First-principles data

Within r2SCANh, hcp Mg (space group P6₃/mmc) is found to have an elastic constant C33 of 82.8 GPa, an elastic constant C44 of 25.7 GPa and an elastic constant C66 of 20.3 GPa. Experimentally, it has a C33 of 61.6 GPa (single crystal, 298 K), a C44 of 16.3 GPa (at room temperature, on a single crystal) and a C66 of 16.9 GPa (hexagonal, single crystal, 298 K).

the Ca-Zn compound CaZn₂ (space group Imma) was studied in GGA-PBEsol, where its elastic constant C33 equals 76.1 GPa, its elastic constant C44 equals 23.9 GPa and its elastic constant C66 equals 17.4 GPa.

tetragonal Mo₂N was studied in BEEF-vdW, where its elastic constant C33 equals 374 GPa, its elastic constant C44 equals 48.6 GPa and its elastic constant C66 equals 147 GPa.

Within GGA-PBEsol, rubidium copper selenide (RbCuSe) (space group P6₃/mmc) is found to have an elastic constant C33 of 53.56 GPa, an elastic constant C44 of 17.18 GPa, a median energy of the optical transitions of 3.339 eV, a Poisson's ratio (Hill average) of 0.252, a longitudinal speed of sound in a polycrystal of 3.792 km/s and a transverse speed of sound in a polycrystal of 2.185 km/s.